At the r2SCAN meta-GGA level, YPt2Ge (Pnma, No. 62) shows an atomic volume of 18.2 Å³ per atom.
At the r2SCAN meta-GGA level, HfSn2 (Cmcm, No. 63) (biaxially strained by -2.25% in the (001) plane) shows an atomic volume of 22.2 Å³ per atom.
At the rSCAN level, Nb6RhAu (Pm-3, No. 200) shows an atomic volume of 17.4 Å³ per atom.
At the r2SCAN+U+rVV10 level, C2H12F4N2O2V (P21, No. 4) shows an atomic volume of 7.9 Å³ per atom.
At the r2SCAN meta-GGA level, Sc2Ni12Ge7 (P-6, No. 174) shows an atomic volume of 13.0 Å³ per atom.
At the r2SCAN meta-GGA level, LaRu2PdGa4 (R-3m, No. 166) shows an atomic volume of 17.5 Å³ per atom.
According to DFT (PBEsol), Co2Au2In3Sn (Pmm2, No. 25) has an atomic volume of 18.2 Å³ per atom.
At the r2SCAN meta-GGA level, Hf2Zr2AuC3 (P63/mmc, No. 194) shows an atomic volume of 14.7 Å³ per atom.
According to PET-OMat-S+D3(BJ) (machine-learned potential), RbLiSnCl6 (P312, No. 149) (biaxially strained by +1.6% in the (0001) plane) has an atomic volume of 29.6 Å³ per atom.
At the r2SCAN+SOC level, MgHg2ZnSe4 (R3m, No. 160) (under uniaxial strain of +2.4% in the [0001] direction) shows an atomic volume of 27.0 Å³ per atom.
According to r2SCAN meta-GGA, Ta7C3 (P-3) has an atomic volume of 14.4 Å³ per atom.
At the r2SCAN+rVV10 level, NaHgI (I4/mmm) shows an atomic volume of 31.5 Å³ per atom.
According to r2SCAN+rVV10, CdBrCl2 (P-1, No. 2) has an atomic volume of 29.0 Å³ per atom.
At the PET-MAD-S 1.6+D3(BJ) (machine-learned potential) level, Ga7P2Sb5 (R3m, No. 160) shows an atomic volume of 25.9 Å³ per atom.
In experiments on unstrained Bi2S3 (Pnma), the volume is 25.36 Å³/atom (diffraction). According to r2SCAN+D3(BJ)-ATM, bismuthinite (Bi2S3) (biaxially strained by -0.75% in the (100) plane) has an atomic volume of 25.0 Å³ per atom.
According to Stillinger-Weber (force field), Cd3Zn2Te4Se (Cm, No. 8) (under an applied pressure of 3 GPa) has an atomic volume of 28.7 Å³ per atom.
In the lab, NaSi3BO8 (P-1) shows a volume of 11.33 Å³/atom (diffraction). At the SCAN level, NaSi3BO8 (P-1) shows an atomic volume of 11.2 Å³ per atom.
According to r2SCAN+rVV10, KHIF (Cm, No. 8) has an atomic volume of 23.8 Å³ per atom.
According to r2SCAN+U, K2Cu3RhF12 (P-1, No. 2) has an atomic volume of 14.8 Å³ per atom.
Measurements on CuI (F-43m) find a volume of 29.08 Å³/atom (diffraction). At the optB88-vdW level, CuI (C2/m, No. 12) shows an atomic volume of 31.5 Å³ per atom.
According to PET-OMat-S (machine-learned potential), PdNi2Sn (P4/mmm, No. 123) has an atomic volume of 14.2 Å³ per atom.
According to MACE-MPA-0+D3(BJ) (machine-learned potential), GaAl2P3 (I-4m2, No. 119) (under uniaxial strain of -1.2% in the [001] direction) has an atomic volume of 20.1 Å³ per atom.
According to r2SCAN+rVV10, BaSiP2 (I-42d, No. 122) has an atomic volume of 24.4 Å³ per atom.
According to MACE-MPA-0 (machine-learned potential), Pt6Mn5Al (C2/m, No. 12) (remark: not the ground state) has an atomic volume of 15.1 Å³ per atom.